Calculated properties

formula, space group, system, lab value, theory, remark, calculated energy band gap [eV]
tetragonal praseodymium oxybromide, P4/nmm, -, -, HSE, 4f levels left out, 5.54
lithium niobate-type zinc metagermanate, -, -, -, HSE, -, 3.68
tetragonal LiInSiTe₄, I4̄, -, -, HSE, -, 2.05
trigonal Pd₂Cd₃, P3̄m1, at the lattice parameters of Pd₂In₃, -, LDA, -, 0.00
monoclinic CrNb₂S₄, Cc, -, -, r²SCAN+rVV10, -, 0.00
diamond (carbon), -, at 4 gigapascals, "C (diamond, Fd-3m) at ambient pressure: band gap = 5.47 eV", GW (G0W0@LDA), -, 5.65
cubic ScPt₂, Fd3̄m, at the lattice parameters of ScNi₂, "unstrained ScPt2 (Laves, Fd-3m): band gap = 0 eV (a metal, no gap)", LDA, -, 0.00
monoclinic BaAsS₃, P2₁/c, -, -, r²SCAN+rVV10, -, 2.55
orthorhombic ordered Sn₀.₂₅Si₀.₇₅, Fmm2, "+1% biaxial strain in (001), no Poisson relaxation", -, GGA-PBEsol, doubtful: the gap is so narrow that the bands may be crossed or inverted, 0.05
trigonal LiCaFeF₆, P312, -, -, r²SCAN, -, 2.90
antifluorite lithium telluride, Fm3̄m, at 4.5 gigapascals, -, GGA-PBEsol, -, 2.10
orthorhombic ScTcRu, Imma, -, -, r²SCAN, -, 0.00